Calculated properties

PBEsol gives KNaTl₂I₄ (space group P2/m) (+3% uniaxial strain along [100], other dimensions held) (remark: without LO-TO splitting) an ω_max(Γ) of 121 cm-1. r2SCAN+rVV10 predicts that C₁₅H₁₂Br₂O₃ (space group P1̄) has a calculated band gap Eg of 2.94 eV. MS-B86bl gives LaHBrI (space group P3̄m1) an electron band mass of 1.62 m_e. r2SCAN+U predicts that AgPS (space group Pnma) has a magnetic moment per atom of 0.00 μ_B/atom. r2SCAN predicts that ZrRuSe (space group F4̄3m) (on the lattice of ZrRuTe) has a D(E) averaged from about 0.2 eV below to about 0.2 eV above EF of 0.190 states/eV per atom and an average Fermi velocity of 2.334 10⁵ m/s. vdW-DF2 gives a neutral Ba vacancy in BaSb2P (space group C2/m) (32-atom cell, from the pure elements) (remark: doubtful: it includes the strain energy of another functional's geometry) a defect formation enthalpy ΔHf of 3.26 eV. r2SCAN, of the electrons alone, at long wavelengths gives BaZn(BO3)F (space group P-6) a birefringence Δn of 0.045 and an index of refraction of 1.703. r2SCAN + spin-orbit coupling gives BiTeSe (space group C2/m) (remark: The undoped crystal's own electrons and holes change the coefficient by 10 μV/K or more up to 10¹⁹ per cm³ at 600 K and up to 10²⁰ at 900 K, and the second set's often at heavier doping and lower temperature too. Those values hang on the gap, and on giving electrons and holes the same relaxation time. r2SCAN usually makes a gap too narrow. HSE06 gives these bands a gap of 0.33 eV) an undoped Seebeck coefficient α at room temperature (scattering rate ∝ DOS) of 144 μV/K, an undoped Seebeck coefficient α at 600 K (scattering rate ∝ DOS) of 57 μV/K and an undoped Seebeck coefficient α at 900 K (scattering rate ∝ DOS) of 16 μV/K. PBEsol gives HfNiCu (space group I4mm) a D(E) averaged from about 0.2 eV below to about 0.2 eV above EF of 0.396 states/eV per atom, an average Fermi velocity of 4.794 10⁵ m/s, a G_VRH of 63.99 GPa, a VRH-averaged elastic modulus E of 170.0 GPa, an elastic stiffness c11 of 210.8 GPa and an elastic stiffness c12 of 151.2 GPa. PBEsol gives LaYScGaC (space group Pmm2) (2 + 2 superlattice) a calculated band gap Eg of 0.00 eV. r2SCAN predicts that Ba2AuO2Cl (space group R-3m) (remark: doubtful) has an orientationally averaged effective hole mass (harmonic average) of 4.508 m_e. r2SCAN gives PtSnTe (space group Pca21) a hull distance of 0.0 meV per atom, a cohesive energy of the solid of 4.30 eV atom⁻¹, a D_calc of 10.45 g/cm³ and a DFT+SOC formation energy of -0.542 eV atom⁻¹. r2SCAN with HSE06 band edges gives O replacing N (O(N)) in BeGeN₂ (space group Pna2₁) (site 4a at 0.07 0.12 0.37, in equilibrium with the phases into which the crystal would decompose) a formation energy ΔEf with the Fermi level at the center of the bandgap of 1.99 eV. r2SCAN predicts that silver chromate (Ag₂CrO₄) (space group Pnma) has an atomic volume of 13.7 Å3/atom. Measurements on it find a volume of 13.99 Å³/atom (diffraction). PBEsol predicts that TiCrAl6 (space group P4/mmm) has a cell parameter a of 3.787 Å, a c lattice constant of 8.276 Å, a D_calc of 3.662 g/cm³ and a mean nearest-neighbor separation of 2.678 Å. r2SCAN gives Y₂ScGa₂ (space group C2/m) a Ga–Ga nearest-neighbor distance of 2.60 Å, a minimum scandium–gallium bond distance d_min of 2.73 Å and a minimum yttrium–gallium bond distance d_min of 3.05 Å. HSE06 predicts that KNaSb₂Se₄ (space group P1) has a calculated band gap Eg of 1.69 eV. AM05 gives Na₂GeBr₂Cl₂ (space group Cmmm) (+3% uniaxial strain along [010]) a minimum optical phonon frequency ω_min at the Γ point (imaginary modes negative) of 30.09 cm-1. r2SCAN predicts that Cs₂Zn₃RhF₁₂ (space group R3̄m) has an electric field gradient (EFG) Vzz at cesium nuclei of 0.68 ×10²¹ V/m², an asymmetry parameter of the electric field gradient at Cs of 0.15, a modulus of the cesium nuclear quadrupole coupling e²Qq/h of 0.056 MHz, a highest ν_NQR(Cs) of 0.012 MHz, an electric field gradient (EFG) Vzz at zinc nuclei of 7.71 ×10²¹ V/m² and an asymmetry parameter of the electric field gradient at Zn of 0.11. PET-MAD-S 1.6 (machine-learned potential) gives MgSc₃Ag₂ (space group P4/mmm) a minimum optical phonon frequency ω_min at the Γ point (imaginary modes negative) of 73.47 cm-1. r2SCAN predicts that Na5PuO6 (space group C2/m) has a vibrational free energy F_vib at T = 50 K of 54 meV per atom, a vibrational free energy F_vib at T = 100 K of 53 meV per atom, a vibrational free energy F_vib at T = 200 K of 42 meV per atom, a vibrational free energy F_vib at T = 298 K of 23 meV per atom, a vibrational free energy F_vib at T = 600 K of -74 meV per atom and a vibrational free energy F_vib at T = 1000 K of -259 meV per atom. PET-OMat-S (machine-learned potential) gives Ti₂TaCo (space group I4/mmm) a bulk modulus B0 of 151 GPa. r2SCAN+rVV10 predicts that C₈H₁₇BrN₂ (space group P2₁) has a mean Bader basin volume V_Bader of C of 8.0 Å3, a mean Bader basin volume V_Bader of H of 6.1 Å3, a mean Bader basin volume V_Bader of N of 9.3 Å3 and a mean Bader basin volume V_Bader of Br of 42.6 Å3. r2SCAN gives TiTaRh₆ (space group P4/mmm) a wavelength of the dip in reflectivity of 740 nm and a reflectance at the dip of 57 %. r2SCAN + spin-orbit coupling predicts that LiAg₃O₂ (space group Ibam) (remark: The undoped crystal's own electrons and holes change the coefficient by 10 μV/K or more up to 10¹⁸ per cm³ at 900 K, and the second set's often at heavier doping and lower temperature too. Those values hang on the gap, and on giving electrons and holes the same relaxation time. r2SCAN usually makes a gap too narrow. HSE06 gives these bands a gap of 1.83 eV) has a thermoelectric power of the undoped crystal at 600 K of -11 μV/K and a thermoelectric power of the undoped crystal at 900 K of -142 μV/K. r2SCAN gives La₄Pd₂Cu₅ (space group P2/m) a mean Bader basin volume V_Bader of La of 23.1 Å3, a mean Bader basin volume V_Bader of Pd of 23.2 Å3 and a mean Bader basin volume V_Bader of Cu of 21.2 Å3. TPSS gives Sn3Pb4SeTe6 (space group C2/m) a calculated band gap Eg of 0.29 eV. HSE06 gives TlBr3 (space group C2/m) a calculated direct gap Eg^dir of 2.44 eV, a calculated band gap with SOC of 2.25 eV and a calculated minimum vertical band gap in the presence of SOC of 2.34 eV. rVV10 gives CaBiBS₄ (space group C2/m) an electron band mass of 0.37 m_e. r2SCAN gives Y₂Ni₄CuP₃ (space group P4̄m2) a minimum nickel–phosphorus bond distance d_min of 2.21 Å, a minimum nickel–copper bond distance d_min of 2.29 Å and a minimum yttrium–phosphorus bond distance d_min of 2.96 Å. r2SCAN gives ScZrCu (space group Fmmm) an abs. cross section per particle volume (small sphere in water, 400–700 nm) of 18 μm²/μm³ and an abs. cross section per particle volume (small sphere in water, 700–1350 nm) of 3.2 μm²/μm³. r2SCAN+rVV10 predicts that amorphous Si₀.₄₆C₀.₂₅N₀.₁₉H₀.₁ (ρ = 2.580 g/cm³) (remark: a learned potential made the glass; this method failed its lab check; its conductivities tend to be low) has a harmonic (Allen-Feldman) thermal conductivity at 100 K of 0.438 W m-1 K-1, a harmonic (Allen-Feldman) thermal conductivity at 150 K of 0.681 W m-1 K-1, a harmonic (Allen-Feldman) thermal conductivity at 200 K of 0.858 W m-1 K-1, a harmonic (Allen-Feldman) thermal conductivity at 250 K of 0.983 W m-1 K-1, a harmonic (Allen-Feldman) thermal conductivity at 400 K of 1.19 W m-1 K-1 and a harmonic (Allen-Feldman) thermal conductivity at 500 K of 1.26 W m-1 K-1.